With r²SCAN+rVV10, we obtain for monoclinic UPa2K2Te6 [C2/m, #12] a m(Pa) of 1.28 μ_B and a m(U) of 2.70 μ_B.
Calculations on trigonal InBi4Se7 [P-3m1, #164] with PBEsol with spin–orbit coupling yield a λe-ph of 3.18, a proportion of the total e-ph coupling strength λ carried by the three lowest-lying branches of 17 %, a superconducting Tc of 18 K, a Tc (anisotropic) of 19 K, a McMillan Tc of 14 K and a critical temperature Tc estimated with the Allen–Dynes equation of 18 K.
With r2SCAN, we obtain for hexagonal GaTi4C3 [P6_3/mmc, #194] a ρ_calc of 5.18 g/cm^3, a decomposition energy ΔEd (compound minus competing phases) of -3 meV per atom, an E_coh per atom of 6.49 eV atom⁻¹ and a DOS at the Fermi level of 0.22 per eV per atom.
With r2SCAN, we obtain for tetragonal Bi2PtTi4 [I4/mcm, #140] an average Ti Bader charge of 1.18 e, an average Pt Bader charge of -2.12 e and an average Bi Bader charge of -1.30 e.
Calculations on cubic CoO [Fm-3m, #225] with r²SCANh yield a net spin moment of 0.0 μB/atom.
With r2SCAN, we obtain for K2Pt(CN)4Cl2 [P21/c] a hull distance of 360 meV per atom, an E_coh per atom of 4.92 eV atom⁻¹, a ρ_calc of 2.84 g/cm^3 and a SOC-corrected formation energy of -0.337 eV atom⁻¹.
With r2SCAN, we obtain for orthorhombic Co3Ta [Pmmn, #59] a cell volume per atom of 12 Å3/atom. As measured, Co3Ta (Pm-3m) has a volume of 12.36 Å³/atom (diffraction).
Calculations on a Mg–As defect pair (MgGa–AsGa) in zinc-blende GaAs [F-43m, #216] with HSE06 yield an association energy (Fermi level at the valence band maximum, positive = bound) of 0.56 eV, an association energy (Fermi level in the middle of the gap, positive = bound) of 0.38 eV, an association energy (Fermi level at the conduction band minimum, positive = bound) of 0.07 eV and an association energy (neutral defects, positive = bound) of 1.17 eV.
Calculations on Cu2BeSiTe4 [I-42m] with r²SCAN+rVV10 and r²SCAN yield a stiffness coefficient c11 of 88.9 GPa, a stiffness coefficient c12 of 48.5 GPa, a stiffness coefficient c13 of 48.3 GPa, a stiffness coefficient c33 of 92.0 GPa, a stiffness coefficient c44 of 41.9 GPa and a stiffness coefficient c66 of 41.5 GPa.
Calculations on tetragonal Ga3Y6Mg2Si [I4mm, #107] with r2SCAN yield a cell volume per atom of 24 Å3/atom.
Calculations on Pd3NiGe4 [Pm] with PBEsol yield a near-Fermi-level density of states (DOS, window half-width ≈ 0.4 eV) of 0.299 states/eV per atom.
With r2SCAN, we obtain for tetragonal PtMgTeO6 [P4_2nm, #102] a stiffness coefficient c11 of 247 GPa, a stiffness coefficient c12 of 192 GPa, a stiffness coefficient c13 of 123 GPa, a stiffness coefficient c33 of 438 GPa, a stiffness coefficient c44 of 103 GPa and a stiffness coefficient c66 of 203 GPa.
Calculations on tetragonal ZnRh4La2P3 [P-4m2, #115] with r2SCAN yield an optical reflectivity R at 450 nm of 44 %, an optical reflectivity R at 550 nm of 46 %, an optical reflectivity R at 633 nm of 50 % and an optical reflectivity R at 650 nm of 50 %.
Calculations on tetragonal TiZr2Sc6 [P4_2/mnm, #136] with r2SCAN yield a ⟨V_Bader⟩(Sc) of 17.1 Å³, a ⟨V_Bader⟩(Zr) of 42.2 Å³ and a ⟨V_Bader⟩(Ti) of 25.7 Å³.
Calculations on triclinic C26H18Cl2N2Pd [P-1, #2] with r²SCAN+rVV10 yield a ⟨V_Bader⟩(N) of 11.5 Å³, a ⟨V_Bader⟩(H) of 6.5 Å³, a ⟨V_Bader⟩(Pd) of 16.7 Å³, a ⟨V_Bader⟩(C) of 10.3 Å³ and a ⟨V_Bader⟩(Cl) of 33.1 Å³.
Calculations on hexagonal RaH2 [P6_3/mmc, #194] with r²SCAN shifted to the HSE06 gap yield a no(589 nm) of 2.16 and a RI at 589 nm (along c) of 2.11.
With r²SCAN, from the Fermi surface, we obtain for orthorhombic Al7ZnRu5 [Cmmm, #65] an average plasma frequency of 3.77 eV.
With r²SCAN+rVV10 shifted to the HSE06 gap, we obtain for C5H18B9N [P-1] a refractive index at 589 nm in a direction 47° from the a axis of 1.72, a principal refractive index at 589 nm (axis inclined 32° to c) of 1.88 and a 589 nm refractive index along an indicatrix axis inclined at 28° to b of 1.99.
Calculations on tetragonal MgRb3Br5 [I4/mcm, #140] with r²SCAN+rVV10 yield a formation energy per atom of -1.9 eV atom⁻¹.
Calculations on V3InSb5 [P6/mmm] with r²SCAN+rVV10 yield a vanadium 3d density of states at the Fermi energy per eV per vanadium atom of 0.75, an indium 5s density of states at the Fermi energy per eV per indium atom of 0.033, an indium 5p density of states at the Fermi energy per eV per indium atom of 0.85, an antimony 5s density of states at the Fermi energy per eV per antimony atom of 0.030 and an antimony 5p density of states at the Fermi energy per eV per antimony atom of 0.27.
With r²SCAN+rVV10 shifted to the HSE06 gap, we obtain for monoclinic C6H8BrNO [P2_1/c, #14] an index of refraction for 589 nm light polarized perpendicular to the bc-plane of 1.63, a refractive index for 589 nm light polarised parallel to the b-axis of 1.83 and a RI at 589 nm (along c) of 1.86.
Calculations on monoclinic In2Zn2F7 [C2/m, #12] with r2SCAN yield an interband contribution to ε2 at 0.5 eV of 0.00, an interband contribution to ε2 at 0.75 eV of 0.00, an interband contribution to ε2 at 1 eV of 0.00, an interband contribution to ε2 at 1.25 eV of 0.00, an interband contribution to ε2 at 1.5 eV of 0.00 and an interband contribution to ε2 at 2 eV of 0.27.
Calculations on rhombohedral ordered NaHg0.5Zn0.5Br3 [R32, #155] with r²SCAN+rVV10 shifted to the HSE06 gap yield a direct absorption onset at α = 1 μm⁻¹ of 3.67 eV, a calculated absorption onset relative to the band gap of 0.01 eV, a direct absorption onset at α = 10 μm⁻¹ of 4.02 eV, an optical absorption coefficient for vertical transitions at a wavelength of 589 nm of 0.00 per μm and an ideal solar cell efficiency for a 0.5 μm thick absorber with direct absorption only of 0.6 %.
With perturbation theory (r²SCAN), we obtain for Mg3ZnO4 [Pm-3m] an optical dielectric constant (AMSET input) of 3.4.